Laboratory data

| compound | unit cell volume, measured |
|---|---|
| GaPH6C2NO4F (P-1, 32 atoms per cell, 293 K, diffraction) | 279.1 Å³, or 8.72 Å³ per atom |
| PbZrO3 (Pbam, 40 atoms per cell, powder, 295 K, neutron diffraction) | 569.9 Å³, or 14.25 Å³ per atom |
| KNbF6 (P-4c2, 16 atoms per cell, diffraction) | 269.7 Å³, or 16.85 Å³ per atom |
| ErVO4 (scheelite, I41/a, 24 atoms per cell, high-pressure form) | 278.9 Å³, or 11.62 Å³ per atom |
| NiBr2 (R-3m, hexagonal axes, 9 atoms per cell, diffraction) | 218.7 Å³, or 24.30 Å³ per atom |
| Cu2CdSnTe4 (I-42m, 16 atoms per cell, powder) | 470.8 Å³, or 29.43 Å³ per atom |
| C8H5N2 (C2, 60 atoms per cell, 163 K, diffraction) | 590.7 Å³, or 9.84 Å³ per atom |
| LaInPd2 (P63/mmc, 8 atoms per cell, 293 K, diffraction) | 174.7 Å³, or 21.84 Å³ per atom |
| Ni3In (γ, D0_19, P63/mmc, 8 atoms per cell) | 104.2 Å³, or 13.03 Å³ per atom |
| PBrNF (Cmc21, Z = 12, diffraction) | 1014 Å³, or 21.12 Å³ per atom |
| NbB2 (P6/mmm, Z = 1, polycrystal, X-ray diffraction) | 27.3 Å³, or 9.10 Å³ per atom |
| ZnAl2O4 (spinel, Fd-3m, Z = 8) | 529.5 Å³, or 9.45 Å³ per atom |